{"formula": "amorphous Al₄₂.₈₆N₁₄.₂₉O₄₂.₈₆", "case": "Li in an interstitial position, mean value for the sites sampled", "xc": "HSE06", "remark": "this method missed its lab check in oxides; a learned potential made the glass; only 2 of 6 sites gave a value", "unrelaxed charge transition level from E_VBM, 0 → +1 in the 0 geometry [eV]": 2.94, "vertical trap depth below the conduction band edge for q = 0 → +1 [eV]": 1.65}
{"formula": "Zn2GeTe4", "sg": "I-42m", "case": "+1.5% uniaxial strain along [100]", "xc": "WC", "volume per atom [Å³ per atom]": 29.7}
{"formula": "Ca(NH2)2", "sg": "P21/c", "case": "holes", "xc": "r²SCAN with spin–orbit coupling", "thermoelectric power at 900 K and a carrier density of 1e+18 cm⁻³ [μV K⁻¹]": 821, "thermoelectric power at 900 K and a carrier density of 1e+19 cm⁻³ [μV K⁻¹]": 622, "thermoelectric power at 900 K and a carrier density of 1e+20 cm⁻³ [μV K⁻¹]": 424, "thermoelectric power at 900 K and a carrier density of 1e+21 cm⁻³ [μV K⁻¹]": 226}
{"formula": "Mg₂Fe₁₂P₇", "sg": "Pm, #6", "xc": "r2SCAN", "resistivity × MFP, worst axis [×10⁻¹⁶ Ω m²]": 67.9, "spin polarization of the current [%]": -22}
{"formula": "Li₂PmYS₄", "sg": "P2/m, #10", "xc": "r2SCAN", "VB1–VB2 splitting [eV]": 0.11}
{"formula": "Ag₃PuCl₂F₆", "sg": "C2/m, #12", "xc": "r²SCAN+U", "magnetic moment per atom [μB/atom]": 0.25}
{"formula": "Sc6AlB8O3", "sg": "P-3m1", "xc": "r2SCAN", "volume per atom [Å³ per atom]": 10.1}
{"formula": "Ag₂Au₆Zn₃", "sg": "C2/m, #12", "xc": "r2SCAN", "elastic modulus c11 [GPa]": 152, "elastic modulus c12 [GPa]": 129, "elastic modulus c13 [GPa]": 104, "elastic modulus c22 [GPa]": 134, "elastic modulus c23 [GPa]": 126, "elastic modulus c33 [GPa]": 168}
{"formula": "AlMoO(PO₄)₂", "sg": "P4/ncc, #130", "experimental value": "volume = 12.96 Å³/atom (diffraction)", "xc": "r²SCAN+U", "volume per atom [Å³ per atom]": 13.0}
{"formula": "C₂₀H₁₅BrO₃S", "sg": "P2₁, #4", "xc": "r²SCAN+rVV10", "electron density-of-states effective mass [m_0]": 21, "conduction-band effective DOS at 300 K [per cm³]": 2.5e+21, "energy separation between the two lowest conduction bands [eV]": 0.00, "effective mass of holes [m_0]": 11, "hole density-of-states effective mass [m_0]": 7.6, "N_v at 300 K [per cm³]": 5.3e+20}
{"formula": "wurtzite zinc selenide", "sg": "P6₃mc, #186", "case": "Se self-interstitial", "xc": "r²SCAN with HSE06 band edges", "FWHM at 300 K of the luminescence from electron capture by a centre of charge +1 [eV]": 0.30}
{"formula": "TaPt2", "sg": "I4/mmm", "case": "(001) surface, 16.8 Å film", "xc": "HSE06", "remark": "doubtful: it includes the strain energy of another functional's geometry", "surface energy [J m⁻²]": 2.52}
{"formula": "Te₇O₆F₃₀", "sg": "P1̄, #2", "xc": "HSE06", "theoretical E_gap [eV]": 4.78}
{"formula": "CaFe2O4-type strontium yttrium oxide", "case": "Sr-on-Y antisite, Wyckoff 4c, x = 0.08, y = 0.25, z = 0.39", "xc": "HSE06", "remark": "further charges may be stable", "FWHM at 300 K of the luminescence from electron capture by a centre of charge 0 [eV]": 0.62}
{"formula": "AgZn₂AlS₃O", "sg": "Cm, #8", "xc": "LMBJ", "m_e* [m_0]": 0.31}
{"formula": "SrCa₃Rh", "sg": "Pm3̄m, #221", "xc": "PET-OMAD-S (machine-learned potential)", "heat of formation [eV per atom]": -0.18}
{"formula": "Rb2LiIrF6", "sg": "Fm-3m", "xc": "r2SCAN", "cohesive energy per atom with spin-orbit coupling (SOC) [eV per atom]": 4.04}
{"formula": "cubic lutetium pyrogermanate", "case": "Cu in an interstitial position", "xc": "r²SCAN, against HSE06's band edges", "depth of the donor charge transition level from the CBM [eV]": 0.42, "defect acceptor level above the valence band edge [eV]": 4.98, "deepest defect transition level, from the nearer of the VBM and CBM [eV]": 1.76}
{"formula": "D023 Pd₃In", "case": "+2% isotropic strain within the (100) plane", "xc": "OFR2", "strain energy [meV per atom]": 6.307, "avg. in-plane stress (+ = tension) [GPa]": 3.265}
{"formula": "CsMgH3", "sg": "R-3m", "case": "interstitial Mg", "xc": "r²SCAN with HSE06 band edges", "remark": "further charges may be stable", "number of unpaired spins in charge state +2": 0.00, "number of unpaired spins in charge state +1": 1, "number of unpaired spins in charge state 0": 0.00}
{"formula": "YAl", "sg": "Cmcm, #63", "xc": "r2SCAN", "heat of formation [eV per atom]": -0.47}
{"formula": "W2Mo2GeSi7", "sg": "P4mm", "case": "neutral Ge-on-Mo antisite (next to 10 Si), 48-atom cell", "xc": "r²SCAN+SOC", "DOS within ~0.4 eV of E_F [states/eV per atom]": 0.191}
{"formula": "Ga₄NSbPAs", "sg": "I4̄, #82", "xc": "MS-B86bl", "heat of formation [eV per atom]": -0.13}
{"formula": "ZrSi₂(010)/rhombohedral Ga₂O₃(011̄2) interface", "xc": "r²SCAN+rVV10", "remark": "this method failed a lab check: work of separation", "work of interfacial separation [J m⁻²]": 2.47}